Calculated properties

Compound	Space group	System	Method	Remark	Result	experiment
Ca2Ga2Sn	Cmmm	-	r²SCAN	-	Re εr at 633 nm wavelength -3.1; Im(ε) at 633 nm 14	-
La₆Pd₆P₁₇	No. 217	-	r²SCAN	-	distance between nearest phosphorus atoms 2.21 angstrom; minimum Pd–P interatomic distance 2.35 angstrom; minimum La–P interatomic distance 2.99 angstrom	-
Sc4NiRh2	R-3m	-	r²SCAN	-	lightness in the CIE L*a*b* color space 74; color coordinate a* 6; CIE b* 14; colour coordinate C* (CIELAB) 15	-
ScRh3	Pm-3m	-	r2SCAN+rVV10	-	volume per atom 14.6 Å³ per atom	volume 14.93 Å³/atom (diffraction)
MgCrF6	R-3	-	MS-PBEl	doubtful: it includes the strain energy of another functional's geometry	enthalpy of formation -2.76 eV/atom	-
ScWN₃	No. 161	-	r²SCAN	-	vibrational frequency with the highest IR intensity 183 cm⁻¹; intensity of the strongest infrared line 3357 km/mol; total infrared absorption intensity 16192 km/mol; highest longitudinal-optic (LO) polar mode frequency 866 cm⁻¹	-
BaPdGa3	Cmcm	-	r²SCAN	-	minimum Pd–Ga interatomic distance 2.61 angstrom; minimum Ba–Ga interatomic distance 3.31 angstrom	-
Ba₅ZnI₄	No. 87	-	r2SCAN+rVV10	-	absolute value of the spin moment μS at the Zn site (SOC included) 0.27 μB	-
RbTl(CO₃)₂	No. 15	-	r²SCAN	-	principal EFG component Vzz at the C site 2.80 ×10²¹ V/m²; asymmetry parameter η of the C EFG tensor 0.13	-
Bi2Ge2Se5	P-3m1	-	r2SCAN + spin-orbit coupling	The undoped crystal's own electrons and holes change the coefficient by 10 μV/K or more up to 10¹⁹ per cm³ at 600 K and up to 10²⁰ at 900 K, and the second set's often at heavier doping and lower temperature too. Those values hang on the gap, and on giving electrons and holes the same relaxation time. r2SCAN usually makes a gap too narrow. HSE06 gives these bands a gap of 0.39 eV	undoped Seebeck coefficient at 300 K in the density-of-states scattering model -338 μV/K; undoped Seebeck coefficient at 600 K in the density-of-states scattering model -173 μV/K; undoped Seebeck coefficient at 900 K in the density-of-states scattering model -124 μV/K	-
W on amorphous Al2O3	-	-	r2SCAN with HSE06 band edges	a learned potential made the glass; doubtful	EF − Ev at the interface 4.34 eV	-
SrZr2ON2	P-3m1	-	r²SCAN	-	enthalpy of formation -1.94 eV/atom	-
Al4As3P	P-43m	-	r²SCAN	-	density 3.39 g/cm3; signed distance to the hull of all other phases (positive above) 5 meV per atom; cohesive energy 3.95 eV/atom	-
La2ZnMnO6	C2/m	-	r2SCAN+U shifted to the HSE06 gap	-	RI (long-wavelength limit) 2.30; optical dielectric constant 5.30; real refractive index (589 nm) 2.40; birefringence in the long-wavelength limit 0.050; Δn(589 nm) 0.055; Vd 17	-
C₂₀H₁₅NS	No. 4	-	r2SCAN+rVV10	-	enthalpy of formation 0.03 eV/atom	-
thallium(I) dihydrogen phosphate (TlH₂PO₄)	No. 14	-	r²SCAN	-	⟨q_Bader⟩(Tl) 0.86 e; ⟨q_Bader⟩(H) 0.67 e; ⟨q_Bader⟩(P) 3.87 e; ⟨q_Bader⟩(O) -1.52 e	-
YGaF₆	No. 12	-	r2SCAN+rVV10	elastically unstable	elastic constant C46 16.8 GPa	-
NbW₃O₈	No. 47	-	PBEsol	-	bulk modulus 295 GPa	-
thallium bismuth diselenide (TlBiSe₂)	No. 166	temp. 300 K	r2SCAN+rVV10	-	phonon frequency at 50% of cumulative κ_lat (grain size 100 nm) 32 cm⁻¹; phonon frequency at 90% of cumulative κ_lat (grain size 100 nm) 109 cm⁻¹	-
Sr₂Ca₃Ga₂	No. 12	-	r²SCAN	-	minimum Ca–Ga interatomic distance 3.15 angstrom; minimum Sr–Ga interatomic distance 3.25 angstrom	-
Ba₂Au₃InAl₄	No. 115	-	r²SCAN	-	average atomic basin volume of barium from Bader analysis 25.7 Å³; average atomic basin volume of gold from Bader analysis 34.5 Å³; average atomic basin volume of indium from Bader analysis 27.1 Å³; average atomic basin volume of aluminum from Bader analysis 13.0 Å³	-
Al₃B	No. 147	-	r²SCAN	-	net magnetic moment μ 0.00 Bohr magnetons per atom	-
Cd₅Ir₆Al	No. 71	-	HSE06	-	enthalpy of formation 0.03 eV/atom	-
BaCd₂Ge₂	No. 139	-	r²SCAN	-	volume-specific absorption cross-section σ_abs/V of a small sphere in H₂O (400–700 nm) 13 μm²/μm³; volume-specific absorption cross-section σ_abs/V of a small sphere in H₂O (700–1350 nm) 4.5 μm²/μm³	-